Computed values

According to DFT-r2SCAN, tetragonal SrLaMgNbO$_{6}$ (space group #82) has an E$_{hull}$ of 1 meV atom⁻¹, a cohesive energy of 6.41 eV atom⁻¹ and a theoretical density of 5.79 g/cc.
At the r2SCAN+rVV10 level, In5Cl4F3 (space group C2/m) shows an E$_{hull}$ of 47 meV atom⁻¹, a cohesive energy of 3.34 eV atom⁻¹ and a theoretical density of 4.28 g/cc.
According to DFT-r2SCAN, trigonal NdYCu$_{2}$O$_{4}$ (space group #164) (remark: 4f levels left out) has an E$_{hull}$ of 45 meV atom⁻¹ and a theoretical density of 5.41 g/cc.
At the DFT-r2SCAN level, CuAl6(PO4)4(OH)8·4H2O (space group P-1) shows an E$_{hull}$ of 0.0 meV atom⁻¹, a cohesive energy of 4.89 eV atom⁻¹ and a theoretical density of 2.95 g/cc. When CuAl6(PO4)4(OH)8·4H2O (P-1) is measured, the density is 2.927 g/cm³ (turquoise, X-ray density).
According to DFT-r2SCAN, trigonal FrNd(SO$_{4}$)$_{2}$ (space group #147) (remark: 4f levels left out) has an E$_{hull}$ of 2 meV atom⁻¹, a theoretical density of 4.01 g/cc and an energy of formation including the spin-orbit interaction of -2.210 eV atom⁻¹.
At the DFT-r2SCAN level, LaPd2H3 (space group Cc) shows an E$_{hull}$ of 54 meV atom⁻¹, a cohesive energy of 3.72 eV atom⁻¹ and a theoretical density of 7.43 g/cc.
According to DFT-r2SCAN, orthorhombic Ho(SeO$_{3}$)Cl (space group #62) (remark: 4f levels left out) has an E$_{hull}$ of 0.0 meV atom⁻¹ and a theoretical density of 4.95 g/cc.
According to DFT-r2SCAN, half-Heusler ZrIrAs has an E$_{hull}$ of 0.0 meV atom⁻¹, a cohesive energy of 6.29 eV atom⁻¹, a theoretical density of 10.37 g/cc and an energy of formation including the spin-orbit interaction of -1.050 eV atom⁻¹.
According to DFT-r2SCAN, tetragonal LiEuPS$_{4}$ (space group #142) has an E$_{hull}$ of 0.0 meV atom⁻¹, a cohesive energy of 4.00 eV atom⁻¹ and a theoretical density of 3.23 g/cc.
According to r2SCAN+U+rVV10, monoclinic MnAl$_{2}$I$_{2}$Br$_{6}$ (space group #12) has an E$_{hull}$ of 21 meV atom⁻¹, a theoretical density of 3.76 g/cc and an energy of formation including the spin-orbit interaction of -1.108 eV atom⁻¹.
At the DFT-r2SCAN level, rhombohedral LiBiIn$_{4}$S$_{8}$ (space group #160) shows an E$_{hull}$ of 26 meV atom⁻¹, a cohesive energy of 3.44 eV atom⁻¹, a theoretical density of 4.68 g/cc and an energy of formation including the spin-orbit interaction of -0.767 eV atom⁻¹.
According to r2SCAN+rVV10, triclinic CsGa$_{2}$PaBr$_{8}$ (space group #2) has an E$_{hull}$ of 102 meV atom⁻¹, a cohesive energy of 3.44 eV atom⁻¹, a theoretical density of 4.45 g/cc and an energy of formation including the spin-orbit interaction of -1.315 eV atom⁻¹.
According to r2SCAN+rVV10, trigonal InGaGeF$_{6}$ (space group #156) has an E$_{hull}$ of 180 meV atom⁻¹, a cohesive energy of 4.07 eV atom⁻¹ and a theoretical density of 4.20 g/cc.
According to r2SCAN+rVV10, triclinic C$_{6}$H$_{6}$N$_{4}$O$_{8}$ (space group #2) has an E$_{hull}$ of 562 meV atom⁻¹, a cohesive energy of 4.57 eV atom⁻¹ and a theoretical density of 2.11 g/cc.
At the DFT-r2SCAN level, monoclinic AgCuP$_{2}$S$_{6}$ (space group #15) shows an E$_{hull}$ of 88 meV atom⁻¹, a cohesive energy of 3.32 eV atom⁻¹ and a theoretical density of 3.34 g/cc.
According to r2SCAN+rVV10, Ba2GaSe4 (space group P21/c) has an E$_{hull}$ of 0.0 meV atom⁻¹, a cohesive energy of 4.30 eV atom⁻¹ and a theoretical density of 5.16 g/cc.
According to r2SCAN+rVV10, orthorhombic C$_{2}$H$_{10}$BGa (space group #19) has an E$_{hull}$ of 92 meV atom⁻¹, a cohesive energy of 3.55 eV atom⁻¹ and a theoretical density of 1.53 g/cc.
At the r2SCAN+U level, SrPb2NpO6 (space group R3) shows an E$_{hull}$ of 84 meV atom⁻¹ and a theoretical density of 8.30 g/cc.
At the DFT-r2SCAN level, Na2CdSi2O6 (space group Pmn21) shows an E$_{hull}$ of 9 meV atom⁻¹, a cohesive energy of 5.16 eV atom⁻¹ and a theoretical density of 3.80 g/cc.
At the r2SCAN+rVV10 level, monoclinic RbAlThS$_{4}$ (space group #11) shows an E$_{hull}$ of 51 meV atom⁻¹, a cohesive energy of 5.15 eV atom⁻¹, a theoretical density of 4.24 g/cc and an energy of formation including the spin-orbit interaction of -1.827 eV atom⁻¹.
According to r2SCAN+rVV10, triclinic C$_{18}$H$_{10}$Cl$_{8}$CuF$_{4}$N$_{2}$S$_{2}$ (space group #2) has an E$_{hull}$ of 282 meV atom⁻¹, a cohesive energy of 4.62 eV atom⁻¹ and a theoretical density of 1.97 g/cc.
According to r2SCAN+rVV10, NdPdBi (space group F-43m) (remark: 4f levels left out) has an E$_{hull}$ of 0.0 meV atom⁻¹, a theoretical density of 9.77 g/cc and an energy of formation including the spin-orbit interaction of -1.035 eV atom⁻¹.
At the DFT-r2SCAN level, Ge (space group P42/mnm) shows an E$_{hull}$ of 112 meV atom⁻¹, a cohesive energy of 3.77 eV atom⁻¹ and a theoretical density of 4.64 g/cc. As measured, Ge (Fd-3m) has a cohesive energy of 3.89 eV per atom (with the zero-point energy taken out) and a density of 5.323 g/cm³ (at STP).
According to r2SCAN+U+rVV10, MnNbOF5·4H2O (space group No. 4) has an E$_{hull}$ of 0.0 meV atom⁻¹ and a theoretical density of 2.77 g/cc. When MnNbOF5(H2O)4 (orthorhombic) is measured, the density is 2.76 g/cm³ (powder, pycnometry).
At the DFT-r2SCAN level, RaH2SiP4O14 (space group P-1) shows an E$_{hull}$ of 0.0 meV atom⁻¹, a cohesive energy of 5.33 eV atom⁻¹, a theoretical density of 3.81 g/cc and an energy of formation including the spin-orbit interaction of -2.414 eV atom⁻¹.
At the r2SCAN+rVV10 level, C10H10BrNS (space group No. 2) shows an E$_{hull}$ of 219 meV atom⁻¹, a cohesive energy of 4.80 eV atom⁻¹ and a theoretical density of 1.73 g/cc.
At the DFT-r2SCAN level, monoclinic FrHS$_{2}$O$_{6}$F$_{2}$ (space group #15) shows an E$_{hull}$ of 0.0 meV atom⁻¹, a theoretical density of 3.50 g/cc and an energy of formation including the spin-orbit interaction of -1.686 eV atom⁻¹.
At the r2SCAN+U+rVV10 level, NaMn2InBr6 (space group C2/c) shows an E$_{hull}$ of 95 meV atom⁻¹ and a theoretical density of 3.67 g/cc.
According to r2SCAN+U+rVV10, RbIn2CrBr6 (space group P21/c) has an E$_{hull}$ of 71 meV atom⁻¹ and a theoretical density of 4.39 g/cc.
At the r2SCAN+rVV10 level, tetragonal Mg$_{4}$MnTe$_{5}$ (space group #82) shows an E$_{hull}$ of 11 meV atom⁻¹, a cohesive energy of 3.25 eV atom⁻¹, a theoretical density of 3.98 g/cc and an energy of formation including the spin-orbit interaction of -0.916 eV atom⁻¹.
At the DFT-r2SCAN level, CsBe2GaF8 (space group R-3m) shows an E$_{hull}$ of 25 meV atom⁻¹, a cohesive energy of 4.75 eV atom⁻¹ and a theoretical density of 3.30 g/cc.
According to DFT-r2SCAN, cubic Zn$_{3}$MnSe$_{4}$ (space group #215) has an E$_{hull}$ of 123 meV atom⁻¹, a cohesive energy of 2.97 eV atom⁻¹ and a theoretical density of 4.99 g/cc.